| crystal | space group | system | theory | remark | result | measured |
|---|---|---|---|---|---|---|
| Ti2Ir2BiAs | Pm | As vacancy (V_As), on the 1b lattice site at 0.62, 0.5, 0.39 | HSE | further charges may be stable | ε(−3/−2) − Ev 1.00 eV; Ec − ε(−3/−2) 0.24 eV | - |
| InTiSe2 | R-3m | - | r²SCAN | - | absolute value of the nuclear quadrupole coupling constant of titanium 14.2 MHz; frequency of the uppermost Ti NQR line 3.05 MHz; principal component of the electric field gradient at the selenium site 3.68 ×10²¹ V/m²; η of the EFG at Se 0.00 | - |
| Cr3C2 | R-3c | - | r²SCAN | - | volume 9.8 A^3/atom | Cr3C2 (Pnma): volume 8.98 Å³/atom (diffraction) |
| C8H5CoKO5 | C2/c | - | r²SCAN+rVV10 | - | principal component of the electric field gradient at the potassium site -2.97 ×10²¹ V/m²; η of the EFG at K 0.60; absolute value of the nuclear quadrupole coupling constant of potassium 4.33 MHz; frequency of the uppermost K NQR line 2.29 MHz | - |
| Cs3AlGe2O7 | C2/c | (010) surface, ending in 2 Cs over O | r²SCAN | - | E_surf 0.18 J/m2 | - |
| Pu2SOF2 | I222 | - | GGA-PBEsol | - | volume 16.6 A^3/atom | - |
| BiSbSTeSe | Cm | -1% biaxial strain in the (100) plane | rVV10 | - | softest optical mode frequency at q = 0 (negative if unstable) 33.41 cm^-1 | - |
| CaIr2Al10 | Cmcm | - | r²SCAN | - | volume 16.2 A^3/atom | - |
| ZnBiP14 | Pnma | - | r²SCAN | - | mean Bader effective charge QB of Zn 0.69 e; mean Bader effective charge QB of Bi 0.79 e; mean Bader effective charge QB of P -0.11 e | - |
| MgPtGa | P-62m | - | HSE | doubtful: it includes the strain energy of another functional's geometry | relative total energy (I4mm phase taken as zero) -81.19 meV/atom | - |
| Ge2(BF4)F3 | Pnma | - | r²SCAN+rVV10 | - | convex hull distance ΔE_hull 0.0 meV/atom; energy of cohesion 4.63 eV per atom; mass density 3.57 g/cc | - |
| TiFe4Sn | F-43m | - | r²SCAN | - | unscreened Drude plasma energy 2.15 eV; position of the lowest plasmon resonance 15.64 eV; quasi-static Q_LSPR (−ε1/ε2) at 633 nm 0.09; opaque-surface solar absorptance α_sol 41 %; VLT (10 nm film) 20 %; mean ε2 over 800–2500 nm (interband only, no Drude term) 45 | - |
| Ba2IrO4 | P2/m | - | r²SCAN | - | bulk modulus 80 GPa | - |
| Ni4IrPd3 | I4/mmm | - | r²SCAN | - | absorption cross section per particle volume (C_abs/V) for a small sphere immersed in water, 400 to 700 nm 14 μm²/μm³; absorption cross section per particle volume (C_abs/V) for a small sphere immersed in water, 700 to 1350 nm 2.9 μm²/μm³ | - |
| Sc5Hf3N8 | R-3m | - | Eliashberg theory (on r²SCAN's linear response, with PBEsol's spin-orbit correction) | - | electronic heat capacity coefficient calculated with r2SCAN, after any correction for spin-orbit interaction 9.45 mJ/(mol K²); r2SCAN superconducting critical temperature from the anisotropic Eliashberg equations with any spin–orbit coupling (SOC) correction applied 0.2 K; electron-phonon mass enhancement parameter λ 0.35; isotropic Eliashberg Tc 0.2 K; London magnetic penetration depth of the defect-free crystal (r2SCAN plus any SOC correction) 38 nm; coherence length ξ of the defect-free superconductor from r2SCAN, with any correction for spin-orbit interaction 4797 nm | - |
| Ti2Mn3Si | R-3m | double counting: fixed, bands: pbesol, kelvin: 300 | PBEsol+DMFT at 300 K with a fixed double counting | - | magnetic-ion character at the poorer band edge in DMFT, set to 0 if gapless or if a wide band determines the gap 0.00 % | - |
| CaC2 | I4/mmm | (001) biaxial strain, ε = +1.5% | SevenNet-0+D3(BJ) (machine-learned potential) | - | volume 16.1 A^3/atom | unstrained CaC2 (P-1): volume 16.32 Å³/atom (diffraction) |
| Ge11Si18P3 | P1 | - | r²SCAN | - | calculated energy band gap 0.00 eV | - |
| BaZn(BO3)F | P-6 | Ho on Ba's site, in the growth that favours it most | r²SCAN with HSE06 band edges | - | midgap formation energy 0.98 eV | - |
| VRuIr2 | P4/mmm | - | r²SCAN | - | density of states at the Fermi energy including spin-orbit interaction 0.67 per eV per atom; cohesive energy including spin-orbit coupling 6.31 eV per atom | - |
| Cu2O(SO4) | Pnnm | - | r²SCAN | - | volume 12.9 A^3/atom | Cu2O(SO4) (C2/m): volume 11.94 Å³/atom (diffraction) |
| Si-terminated W5Si3(110) (W5Si3 structure)/RuAl(110) interface | - | - | r²SCAN+rVV10 | this method failed its lab check | work of separation 4.01 J/m2; min(W_sep, 2γ_metal) 4.01 J/m2; contact angle θ 61 ° | - |
| TiFePb2O6 | Fm-3m | - | TM | - | magnetization M 0.20 μB/atom | - |
| interface of GaAs with MgS0.875Se0.0625Te0.0625, pseudomorphic on Ge(110) | - | - | HSE06+SOC | this method failed a lab check: barrier for electrons | CBO (second layer relative to the first layer) 0.469 eV | - |